{"formula": "cubic palladium (Pd)", "sg": "No. 225", "experimental value": "plasma energy = 5.46 eV (Drude fit by eye to infrared optical constants)", "xc": "r2SCAN, from the optical spectrum", "conduction-electron plasma energy [eV]": 7.42}
{"formula": "La3Ag11", "sg": "Immm", "xc": "r2SCAN+rVV10, from the optical spectrum", "conduction-electron plasma energy [eV]": 3.56}